Calculated properties

At the r²SCAN+rVV10 level, HfZrSnO6 (P21/c) (no spin) shows an atomic volume of 11.7 Å^3/atom.

According to r²SCAN, BaCaZn2Bi2H2 (Pm) (1 + 1 superlattice) has an atomic volume of 22.8 Å^3/atom.

At the GGA-PBEsol level, rhombohedral Sc2FeVO6 (R3) (-2.4% biaxial strain in the (0001) plane) (remark: doubtful) shows an atomic volume of 10.3 Å^3/atom.

According to r²SCAN, monoclinic Ta6Nb5 (C2/m) has an atomic volume of 18.0 Å^3/atom.

According to r²SCAN, La3Sc2Ga3O12 (Ia-3d) has an atomic volume of 13.3 Å^3/atom.

At the HSEsol level, tetragonal TiRh2Zn (P4/mmm) shows an atomic volume of 13.5 Å^3/atom.

At the r²SCAN level, triclinic BaHfSe3 (P-1) shows an atomic volume of 29.1 Å^3/atom.

According to r²SCAN, orthorhombic Ba2Al9 (Cmcm) has an atomic volume of 23.0 Å^3/atom.

At the BEEF-vdW level, NiGe (P213) shows an atomic volume of 13.4 Å^3/atom. When NiGe (Pnma) is measured, the volume is 13.40 Å³/atom (diffraction).

At the vdW-DF-cx level, tetragonal NbGeSb (P4/nmm) shows an atomic volume of 18.8 Å^3/atom.

According to BEEF-vdW, Sr2SBr2 (R-3m) has an atomic volume of 35.1 Å^3/atom.

At the r²SCAN level, Mg5NiRh4 (P4/mmm) shows an atomic volume of 14.6 Å^3/atom.

According to GGA-PBEsol, trigonal Y2Pt3PdAl2 (P3m1) (-1% uniaxial strain along [0001]) has an atomic volume of 18.2 Å^3/atom.

At the GGA-PBEsol level, VMnAl2 (P4/mmm) (-1.5% biaxial strain in the (001) plane) shows an atomic volume of 13.3 Å^3/atom.

According to r²SCAN+rVV10, tetragonal Sr6P3O2 (I4/mmm) has an atomic volume of 25.7 Å^3/atom.

At the MACE-MPA-0 (machine-learned potential) level, hexagonal LaZrNi4Ga2 (P-6m2) shows an atomic volume of 16.3 Å^3/atom.

At the r²SCAN+U level, BaCuCmO2(BO3) (P4bm) shows an atomic volume of 12.6 Å^3/atom.

At the r²SCAN+rVV10 level, LiP3 (Pmn21) shows an atomic volume of 19.3 Å^3/atom.

At the LDA level, hexagonal boron nitride (+2.4% biaxial strain in the (0001) plane) shows an atomic volume of 8.9 Å^3/atom. In the lab, unstrained BN (P63/mmc) shows a volume of 9.04 Å³/atom (diffraction).

At the HSE level, RbZnAuTe2 (Pbcm) shows an atomic volume of 34.7 Å^3/atom.

According to r²SCAN, tetragonal Cr3SnN (P-4m2) has an atomic volume of 13.9 Å^3/atom.

At the r²SCAN+U level, trigonal ZnMoF6 (P-31c) shows an atomic volume of 12.8 Å^3/atom.

According to r²SCAN, orthorhombic YNiIr (Imma) has an atomic volume of 16.4 Å^3/atom.

At the r²SCAN level, monoclinic Ca2CuSnGeAs (P21/m) shows an atomic volume of 24.8 Å^3/atom.